Computed values

Formula  Symmetry  Case  Method  Result  measured
ZrTaN2  P63/mmc  -  PBEsol, quasi-harmonic to first order, at constant pressure  molar heat capacity Cp at 300 K using the PBEsol functional 79.6 J/(mol K)  -
Zn3Al  I4/mmm  -  r2SCAN+rVV10, harmonic  r2SCAN ratio of the top to the bottom of the first phonon gap (1 if gapless) 1.26; vibrational zero-point energy at the r²SCAN level 26.8 meV atom⁻¹; harmonic vibrational entropy at 298 K from r2SCAN 148.8 J/(mol K)  -
YTcGeSi  Cmcm  -  PET-OMAD, quasi-harmonic to first order, at constant pressure (on a structure that the potential relaxed and DFT didn't)  constant-pressure heat capacity at 300 K from a machine-learning potential 92.0 J/(mol K)  -
Ru2Cu  P-3m1  -  GGA-PBEsol  lowest zone-center optical phonon frequency (negative if imaginary) 109.5 1/cm; average linear CTE at 300 K 8.322 ppm/°C; basal-plane linear expansion coefficient α⊥ at 300 K 8.184 ppm/°C; linear thermal expansion coefficient parallel to the c axis at 300 K 8.598 ppm/°C; overall Grueneisen parameter (T = 300 K) 2.048; constant-pressure heat capacity at 300 K 73.77 J/(mol K)  -
ordered AgBr0.25Cl0.75  Pm-3m  -  GGA-PBEsol  average linear CTE at 300 K 28.60 ppm/°C; overall Grueneisen parameter (T = 300 K) 2.464; constant-pressure heat capacity at 300 K 51.96 J/(mol K); standard entropy at 298.15 K 97.98 J/(mol K)  -
Mo3ZnGa2B3  Cmcm  -  PBEsol, quasi-harmonic to first order, at constant pressure, with the electrons' part, if any  molar heat capacity Cp at 300 K using the PBEsol functional 185.4 J/(mol K)  -
AlB2-type tantalum diboride (TaB2)  -  -  PET-OMAD-S (machine-learned potential)  lowest zone-center optical phonon frequency (negative if imaginary) 388.9 1/cm; average linear CTE at 300 K 8.448 ppm/°C; basal-plane linear expansion coefficient α⊥ at 300 K -3.710 ppm/°C; linear thermal expansion coefficient parallel to the c axis at 300 K 32.77 ppm/°C; overall Grueneisen parameter (T = 300 K) 2.196; constant-pressure heat capacity at 300 K 51.12 J/(mol K)  linear thermal expansion coefficient 8.2 10⁻⁶/K, linear thermal expansion coefficient 5.85 10⁻⁶/K (polycrystal, in the basal plane, 298 to 1023 K, high-temperature X-ray diffraction), linear thermal expansion coefficient 7.14 10⁻⁶/K (along c, 300 to 1000 K, X-ray diffraction), heat capacity 48.12 J/(mol K) (AlB2 type)
LiBH4 (lithium tetrahydridoborate)  P2_13  -  a learned potential, harmonic, at constant volume, on a structure that the potential relaxed and DFT didn't  lattice specific heat Cv at 298 K (harmonic phonons, ML potential) 69.6 J/(mol K)  LiBH4 (Pnma): heat capacity 82.6 J/(mol K) (298 K)
NaZr2TiN4  Cmmm  -  PBEsol, quasi-harmonic to first order, at constant pressure, with the electrons' part, if any  molar heat capacity Cp at 300 K using the PBEsol functional 158.4 J/(mol K)  -
Heusler LiIrGa2  -  -  PBEsol with the coupling to phonons, with spin-orbit coupling  Sommerfeld constant γ calculated with spin-orbit interaction 6.57 mJ/(mol K²)  Sommerfeld coefficient 5.52 mJ/(mol K²) (by heat capacity, on a polycrystal)
TaRuSb  F-43m  element: Sb  r2SCAN, harmonic  r2SCAN ratio of the top to the bottom of the first phonon gap (1 if gapless) 1; vibrational zero-point energy at the r²SCAN level 31.6 meV atom⁻¹; harmonic vibrational entropy at 298 K from r2SCAN 96.9 J/(mol K); harmonic phonon specific heat Cph at 298 K using the r2SCAN functional 70.5 J/(mol K); average vibrational frequency of Sb (r2SCAN) 165 1/cm; single-axis r.m.s. atomic displacement √⟨u²⟩ of Sb at T = 298 K (r2SCAN meta-GGA) 0.061 angstrom  -
double perovskite barium calcium tungsten oxide (Ba2CaWO6)  Fm-3m  temperature: 300  self-consistent phonons (a learned potential corrected by r2SCAN, on DFT's structure as the potential relaxed it when warm)  vibrational entropy at 300 K from SCPH with an r2SCAN-corrected machine-learning potential 255 J/(mol K); onset temperature of phonon stability (SCPH, ML potential corrected to r²SCAN) 300 K  -
TiVC2  P4/mmm  -  GGA-PBEsol  lowest zone-center optical phonon frequency (negative if imaginary) 290.6 1/cm; average linear CTE at 300 K 6.504 ppm/°C; basal-plane linear expansion coefficient α⊥ at 300 K 6.839 ppm/°C; linear thermal expansion coefficient parallel to the c axis at 300 K 5.835 ppm/°C; overall Grueneisen parameter (T = 300 K) 1.851; constant-pressure heat capacity at 300 K 70.32 J/(mol K)  -
Heusler ScNi2Sn  Fm-3m  -  GGA-PBEsol  lowest zone-center optical phonon frequency (negative if imaginary) 105.7 1/cm; average linear CTE at 300 K 13.94 ppm/°C; overall Grueneisen parameter (T = 300 K) 2.215; constant-pressure heat capacity at 300 K 99.04 J/(mol K); standard entropy at 298.15 K 141.08 J/(mol K)  -
AlB2-type hafnium diboride (HfB2)  P6/mmm  -  GGA-PBEsol  lowest zone-center optical phonon frequency (negative if imaginary) 452.0 1/cm; average linear CTE at 300 K 4.696 ppm/°C; basal-plane linear expansion coefficient α⊥ at 300 K 3.964 ppm/°C; linear thermal expansion coefficient parallel to the c axis at 300 K 6.160 ppm/°C; overall Grueneisen parameter (T = 300 K) 1.368; constant-pressure heat capacity at 300 K 48.30 J/(mol K)  linear thermal expansion coefficient 5.7 10⁻⁶/K, linear thermal expansion coefficient 6.39 10⁻⁶/K (polycrystal, in the basal plane, 298 to 1023 K, high-temperature X-ray diffraction), linear thermal expansion coefficient 6.81 10⁻⁶/K (polycrystal, along c, 298 to 1023 K, high-temperature X-ray diffraction), heat capacity 49.45 J/(mol K) (298 K)
BaNb2Si3O12  P2_13  -  a learned potential, harmonic, on a structure that the potential relaxed and DFT didn't  MLIP ratio of the top to the bottom of the first phonon gap (1 if gapless) 1.02; EZP (ML potential) 85.1 meV atom⁻¹; vibrational entropy at 298 K by a learned potential 319 J/(mol K)  -
ordered K0.25Na0.75I  Pm-3m  -  PET-OMAD-S (machine-learned potential)  average linear CTE at 300 K 42.22 ppm/°C; overall Grueneisen parameter (T = 300 K) 1.567; constant-pressure heat capacity at 300 K 52.06 J/(mol K); standard entropy at 298.15 K 104.28 J/(mol K)  -
Sr3CaTe4  Pm-3m  -  PET-OMAD-S (machine-learned potential)  average linear CTE at 300 K 21.05 ppm/°C; overall Grueneisen parameter (T = 300 K) 1.897; constant-pressure heat capacity at 300 K 202.24 J/(mol K); standard entropy at 298.15 K 358.40 J/(mol K)  -
Li2LuYO4  P21/m  -  PBEsol, quasi-harmonic to first order, at constant pressure, with the electrons' part, if any  molar heat capacity Cp at 300 K using the PBEsol functional 160.0 J/(mol K)  -
Nb5GaSb2  I4/mcm  -  a learned potential, quasi-harmonic to first order, at constant pressure, on a structure that the potential relaxed and DFT didn't  constant-pressure heat capacity at 300 K from a machine-learning potential 190.4 J/(mol K)  -
LiYZnN2  P3m1  element: Zn  r2SCAN, harmonic, at constant volume  harmonic phonon specific heat Cph at 298 K using the r2SCAN functional 97.5 J/(mol K)  -
Sr2ZnN2  I4/mmm  -  PET-OMAD-S (machine-learned potential)  average linear CTE at 300 K 12.87 ppm/°C; overall Grueneisen parameter (T = 300 K) 1.373; constant-pressure heat capacity at 300 K 110.35 J/(mol K); standard entropy at 298.15 K 145.75 J/(mol K)  -
RuSe2  Pa-3  -  PET-OMAD-S (machine-learned potential)  lowest zone-center optical phonon frequency (negative if imaginary) 131.4 1/cm; average linear CTE at 300 K 8.338 ppm/°C; overall Grueneisen parameter (T = 300 K) 1.637; constant-pressure heat capacity at 300 K 69.57 J/(mol K); standard entropy at 298.15 K 81.81 J/(mol K)  linear thermal expansion coefficient 8.87 10⁻⁶/K (powder, 298 K, X-ray diffraction), heat capacity 69.96 J/(mol K) (powder, 298.15 K, adiabatic calorimetry), standard entropy 80.8 J/(mol K) (298.15 K, adiabatic calorimetry)
K2PtC2  P-3m1  -  GGA-PBEsol  standard entropy at 298.15 K 165.70 J/(mol K)  -